Simulation summary

Q: What does r²SCAN+rVV10 give for Ca5Se4S in Immm?
A: The energy above the hull (EAH) is 6 meV/atom, the crystal binding energy relative to isolated atoms is 4.86 eV atom⁻¹ and the crystal density is 3.62 g/cm3.

Q: What does r²SCAN+U give for distorted inverse spinel lithium copper vanadate?
A: The maximum sphere-projected spin moment is 0.71 μB and the energy difference E_non-AM − E_AM between the most stable non-altermagnetic and altermagnetic orders is -8.6 meV per magnetic atom.
Experiment gives it an ordered moment of 0.31 μB (orthorhombically distorted inverse spinel, single crystal, for Cu, elastic neutron diffraction).

Q: What does r2SCAN give for KCdZn2B2O6F in P-31c (remark: without LO-TO splitting)?
A: The maximum zone-center phonon frequency (no LO-TO splitting) is 1244 cm^-1.

Q: What does r²SCAN+D3(BJ) give for RuGe in Pm-3m?
A: The theoretical band-gap energy is 0.0 eV.
In experiments on RuGe (B20 cubic, P213), the band gap is 0.15 eV (ceramic, electrical resistivity).

Q: What does r²SCAN+U give for Nb2CoCa2O8 in C2/c?
A: The ΔH_f is -2.9 eV atom⁻¹.

Q: What does r2SCAN give for Sc5Ge2Bi2 in Cmce?
A: The DOS at the Fermi level (SOC included) is 0.67 per eV per atom.

Q: What does PBEsol+SOC give for Fe-langasite Fe3Sr3Si2SbO14 (spins parallel)?
A: The magnetization M is 0.7 μB/atom.

Q: What does r2SCAN give for Sn3GaPt2Sr2 in Cm?
A: The avg. Im ε_inter for λ from 800 to 2500 nm is 26.

Q: What does GW (G₀W₀@r²SCAN) give for chalcopyrite copper aluminum disulfide?
A: The quasi-particle pole strength at the valence band top is 0.72 and the quasiparticle renormalization factor Z at the CBM is 0.80.

Task: estimate the r2SCAN result for ZnInGaO4 (indium gallium zinc oxide) in R3m.
Answer: highest polar LO phonon frequency 664 cm^-1

Task: estimate the r2SCAN result for Pt4Sr2Si3Sb in P-4m2.
Answer: number of 5p electrons per antimony atom in filled states 3.5 and normalized first moment of the occupied Sb 5p projected density of states about E_F -4.28 eV

Task: estimate the r²SCAN+rVV10 result for C15H14O5 in P21.
Answer: hole eff. mass (b direction) 14 m_0